compound	symmetry	system	experimental value	functional	remark	theoretical minimum direct energy gap [eV]
antifluorite Li2Se	Fm-3m	+1.6% uniaxial strain along [001]	-	GW (G0W0@PBE)	-	5.038
CaHfO2F2	R3m	-1.6% uniaxial strain along [11-20]	-	PBE	-	5.667
antifluorite magnesium silicide	-	+3% uniaxial strain along [001], other dimensions held	unstrained Mg2Si (fluorite, Fm-3m): smallest direct gap = 2.1 eV (Γ15 to Γ1 transition, from optical spectra)	PBEsol	doubtful: the gap is so narrow that the bands may be crossed or inverted	1.650
lanthanum niobate(001)	I41/a	8.8 Å film	LaNbO4 (C2/c): optical gap = 4.35 eV (from a fit that allows for excitons, at an unstated temperature, by diffuse reflectance, on a powder)	PBE0@PBE	-	6.721
diamond cubic silicon	-	at 6 GPa	Si (Fd-3m): smallest direct gap = 3.35 eV (298 K, unstrained, E0' transition at zone centre)	r2SCAN	-	2.743
β-silicon nitride	-	-	Si3N4 (cubic spinel, Fd-3m): band gap = 4.8 eV (powder, soft X-ray absorption and emission spectroscopy)	HSE06	-	6.003
SrGaGeH	P3m1	-	-	MS2	-	0.741
WMo2S4Se2	Cm	-	-	PBE+D3(BJ)	-	1.374
Zn2HgSeTe2	I-4m2	-	-	PBEsol	-	0.162
NbVO5(010)	Cm	9.2 Å film	-	r2SCAN	-	2.183
2H-tin disulfide	P-3m1	-2% biaxial strain in the (0001) plane	unstrained SnS2 (CdI2 type (C6), P-3m1): smallest direct gap = 2.88 eV (direct transition, optical absorption)	GW (G0W0@PBEsol)	-	2.611
cubic strontium fluoride	-	-2.4% biaxial strain in the (001) plane, other dimensions held	-	HSE06@PBE	-	9.410
LiBaF3	Pm-3m	-	optical gap = 10.08 eV (single crystal, VUV absorption edge)	GW (G0W0@PBE)	-	9.876
AlB2N2P	I-4m2	-	-	LDA	-	1.118
tetragonal platinum(II) sulfide	-	at 10 GPa	PtS (P42/mmc) at ambient pressure: optical gap = 0.8 eV (300 K, direct)	TPSS	-	0.629
CsBr2F	P4/mmm	+3% biaxial strain in the (001) plane	-	PBEsol	-	1.837